Calculated properties

Q: What does DFT (r2SCAN) give for orthorhombic Cs2PbO3 (space group Cmcm)?
A: The energy above the ground-state hull is 0.0 meV/atom, the crystal binding energy relative to isolated atoms is 3.47 eV per atom, the ρ_calc is 6.37 g cm⁻³ and the formation energy E_f calculated with spin–orbit coupling (SOC) is -1.320 eV per atom.

Q: What does r2SCAN+U shifted to the HSE06 gap give for monoclinic Li4CrSnO6 (space group C2)?
A: The refractive index in the long-wavelength limit is 1.98, the electronic contribution to the dielectric constant is 3.91, the refractive index at 589 nm is 2.06, the optical birefringence (λ → ∞) is 0.167, the birefringence at 589 nm is 0.229 and the direct absorption edge (α = 1 μm⁻¹) is 2.66 eV.

Q: What does r2SCAN+rVV10 give for CaAg(001) on top of Cr3Si(110)?
A: The ideal work of separation is 2.63 J/m², the smallest cross-interface atomic separation is 2.56 angstrom and the Φ(film) − Φ(substrate) is -1.00 eV.

Task: estimate the r2SCAN+rVV10 result for a trigonal Mn2Ga2S5(0001) slab (space group P-3m1) (S-terminated, with Ga beneath).
Answer: on-site magnetic moment μ of the outermost Mn atoms 4.26 μB

Q: What does DFT-PBEsol give for Cs2KAuF6 (space group Fm-3m) (remark: doubtful: a missing or small moment may come from starting with too little spin, or none)?
A: The density of states within about 0.2 eV of the Fermi energy is 1.036 states/eV per atom.

Task: estimate the hybrid DFT (HSE06) result for monoclinic RbLiZn3O4 (space group Cm).
Answer: computed energy band gap 3.43 eV

Q: What does optPBE-vdW give for monoclinic Ag2BiAsO6 (space group C2) (+2.4% [100] uniaxial strain) (remark: without LO-TO splitting)?
A: The highest-frequency Γ mode without LO–TO splitting is 577 cm-1.

Task: estimate the HSE06 + spin-orbit coupling result for holes in tetragonal Cu2AlBS4 (space group I-4).
Answer: S at carrier concentration 1e+18 cm⁻³ and T = 900 K 801 uV/K, S at carrier concentration 1e+19 cm⁻³ and T = 900 K 603 uV/K, S at carrier concentration 1e+20 cm⁻³ and T = 900 K 406 uV/K and S at carrier concentration 1e+21 cm⁻³ and T = 900 K 217 uV/K

Q: What does r2SCAN+D3(BJ) give for gamma-gallium monoselenide (+0.8% [11-20] uniaxial strain)?
A: The computed energy band gap is 1.38 eV.
Measurements on unstrained GaSe (R3m) find a band gap of 2.0 eV.

Task: estimate the Eliashberg theory (on r2SCAN's linear response, with PBEsol's spin-orbit correction) result for rhombohedral Zr3Ta2C5 (space group R-3m).
Answer: γ (r2SCAN, with SOC correction if any) 9.45 mJ/(mol K²), anisotropic Eliashberg Tc (r2SCAN, with any spin-orbit correction) 3.9 K, λep 0.57, superconducting transition temperature from isotropic Eliashberg theory 3.8 K, r2SCAN Fermi-surface spread of the superconducting gap Δk, including any spin-orbit correction 27 % and clean-limit λL (r2SCAN, SOC-corrected where applicable) 48 nm

Task: estimate the r2SCAN+U result for RbCr3O5 (space group C2/m).
Answer: ΔHf -2.26 eV per atom

Task: estimate the r2SCAN+rVV10 result for the monolayer PtSe2/RuO2(110) interface.
Answer: unrelaxed interfacial cleavage energy 0.453 J/m², equilibrium interlayer distance deq 2.20 angstrom, contact work function 5.46 eV and vacuum level shift on adding the 2D layer -0.178 eV